Calculated properties

Formula	Symmetry	System	Functional	Remark	Result	measured
SrSi6N8	#44	-	r2SCAN meta-GGA	-	shear modulus 109 GPa; Young's modulus 268 GPa; Poisson ratio 0.22; density 3.47 g/cm³; hydrostatic bulk modulus 161 GPa; universal anisotropy index 0.24	-
Sb2SSe2	R3m	-	rVV10	-	calculated band gap 0.28 eV	Sb2SSe2 (alloy, Pnma): band gap = 1.25 eV (nanostructure, optical absorption)
GaCuTi	#63	-	r2SCAN meta-GGA	-	field gradient Vzz (Ti) -1.59 ×10²¹ V/m²; field gradient's asymmetry (Ti) 0.54; quadrupole coupling size (Ti) 9.47 MHz; highest NQR line (Ti) 1.97 MHz; field gradient Vzz (Cu) -0.85 ×10²¹ V/m²; field gradient's asymmetry (Cu) 0.71	-
FeMo3Ta4	#47	-	r2SCAN meta-GGA	-	mean Bader basin volume (Ta) 15.3 Å³; mean Bader basin volume (Mo) 17.6 Å³; mean Bader basin volume (Fe) 14.9 Å³	-
cadmium thiogallate (CdGa2S4)	-	-	r2SCAN meta-GGA	-	electronic permittivity 5.36; lowest optical vibration at Γ 83 cm⁻¹; highest vibration at Γ, with the longitudinal shift 389 cm⁻¹; mean frequency of the polar vibrations 162 cm⁻¹	electronic permittivity = 6.2 (along c, 300 K)
Pd(001) on HfO2(111) (baddeleyite structure)	-	-	r2SCAN+rVV10 with HSE06 band edges	-	electron barrier 2.40 eV	-
Al2InScN4	#12	-	PET-OMat-S (machine-learned potential)	-	formation energy -0.95 eV/atom	-
AgCeTlS3	#63	-	r2SCAN+rVV10	-	electron density of states mass 28 m_e; effective density of conduction states at 300 K 3.7e+21 per cm³; distance to the next conduction band 0.00 eV; hole mass 1.6 m_e; hole density of states mass 2.2 m_e; effective density of valence states at 300 K 8.4e+19 per cm³	-
AlGd3O6	#36	-	r2SCAN meta-GGA	-	magnetic moment 0.00 μB/atom	-
In4Sr	#63	-	r2SCAN meta-GGA	-	mean Bader charge (Sr) 1.31 e; mean Bader charge (In) -0.33 e	-
Al2Ru	#139	-	HSE06 with spin–orbit coupling	-	undoped Seebeck coefficient with scattering by density of states (300 K) 772 μV/K; undoped Seebeck coefficient with scattering by density of states (600 K) 415 μV/K; undoped Seebeck coefficient with scattering by density of states (900 K) 286 μV/K	-
Ca2MgSb2	Cmc21	holes	r2SCAN with spin–orbit coupling	The undoped crystal's own electrons and holes change the coefficient by 10 μV/K or more up to 10¹⁸ per cm³ at 900 K, and the second set's often at heavier doping and lower temperature too. Those values hang on the gap, and on giving electrons and holes the same relaxation time. r2SCAN usually makes a gap too narrow. HSE06 gives these bands a gap of 0.85 eV	highest power factor over relaxation time (300 K) 2.8 ×10¹⁰ W/(m K² s); highest power factor over relaxation time (600 K) 9.3 ×10¹⁰ W/(m K² s); highest power factor over relaxation time (900 K) 17 ×10¹⁰ W/(m K² s)	-
SnPd2Li3	#70	-	r2SCAN meta-GGA	-	field gradient Vzz (Pd) 11.0 ×10²¹ V/m²; field gradient's asymmetry (Pd) 0.66; quadrupole coupling size (Pd) 175 MHz; highest NQR line (Pd) 49.0 MHz; field gradient Vzz (Sn) 4.94 ×10²¹ V/m²; field gradient's asymmetry (Sn) 0.15	-
Ce6B2C3Br3	#10	-	r2SCAN meta-GGA	-	largest spin moment within a sphere 0.90 μB	-
C4H10K2O12P4Zn2	P-1	-	r2SCAN+rVV10	-	distance to the next valence band 0.00 eV	-
AlPt2TiSr	#119	(101)-oriented surface, terminated by a half-occupied layer of Sr, with Ti beneath	r2SCAN meta-GGA	-	work function 2.88 eV	-
CuPdIrTi	#216	-	r2SCAN meta-GGA	-	plasma frequency 3.29 eV; rms Fermi velocity 4.75 ×10⁵ m/s; resistivity times mean free path 22.8 ×10⁻¹⁶ Ω m²	-
GaTeCl	#58	-	r2SCAN+rVV10	-	hole mass (along c) 0.20 m_e; hole mass (along a) 0.89 m_e; hole mass (along b) 2.7 m_e	-
CuSr4AsS3	#194	-	r2SCAN meta-GGA	-	density 4.18 g/cm³; cohesive energy 4.49 eV/atom	-
RuNaO2	#12	-	r2SCAN meta-GGA	-	log moment slope with log volume 0.03; hydrostatic bulk modulus 131 GPa	-
PbNb2O6	Pmma	-	r2SCAN meta-GGA	doubtful: two programs disagree under PBEsol	mean distance from the Pb site to its 6 nearest neighbours 2.761 Å	-
CuKTeBr6	#5	-	r2SCAN+rVV10	-	electron density of states mass 4.2 m_e; effective density of conduction states at 300 K 2.1e+20 per cm³; distance to the next conduction band 0.12 eV; hole mass 7.6 m_e; hole density of states mass 9.0 m_e; effective density of valence states at 300 K 6.8e+20 per cm³	-
tin selenohypodiphosphate (Sn2P2Se6)	#14	V_P	HSE06 hybrid DFT	-	transition level above valence band (+1/-1) 0.90 eV; transition level below conduction band (+1/-1) 0.81 eV	-
ordered VW0.5Mo2.5	#139	-	r2SCAN meta-GGA	-	permittivity at 633 nm (ε1) -2.4; permittivity at 633 nm (ε2) 27	-
NbCrMnTe4	#8	-	r2SCAN meta-GGA	-	mean Bader basin volume (Mn) 13.5 Å³; mean Bader basin volume (Cr) 12.4 Å³; mean Bader basin volume (Nb) 16.6 Å³; mean Bader basin volume (Te) 33.9 Å³	-
B2 zirconium cobalt	-	(100)-oriented surface, terminated by a half-occupied layer of Zr, with Co beneath	r2SCAN meta-GGA	-	work function 3.16 eV	-
W3CsBr3Cl4	#163	-	r2SCAN+U+rVV10	-	bulk modulus 15 GPa	-
SmO2H2Cl	#62	-	r2SCAN meta-GGA	-	strongest infrared line 574 cm-1; strongest infrared line's intensity 576 km/mol; total infrared intensity 2894 km/mol; highest polar longitudinal frequency 3734 cm-1	-
Sc2TiCu	P4/mmm	-	r2SCAN meta-GGA	-	lattice constant a 3.112 Å; lattice constant c 7.806 Å; density 4.421 g/cm³; mean distance to the nearest neighbour 2.881 Å; shortest distance from Sc to its first shell of neighbours 2.817 Å; longest distance from Sc to its first shell of neighbours 3.112 Å	-
AgTlTeO3	#45	-	r2SCAN and r2SCAN+rVV10	signs depend on the cell's orientation	electrons' part of the Pockels coefficient (r13) -1.13 pm/V; electrons' part of the Pockels coefficient (r23) -0.28 pm/V; electrons' part of the Pockels coefficient (r42) -0.27 pm/V; electrons' part of the Pockels coefficient (r51) -1.08 pm/V; electrons' part of the Pockels coefficient (r33) 0.57 pm/V	-
UPt3Rb2S6	#69	-	r2SCAN meta-GGA	-	other spins edge below the valence band top 0.68 eV; other spins edge above the conduction band bottom 0.64 eV	-
Np3AgRb2O12	#166	-	r2SCAN meta-GGA	-	electron mass (in the ab plane) 22 m_e	-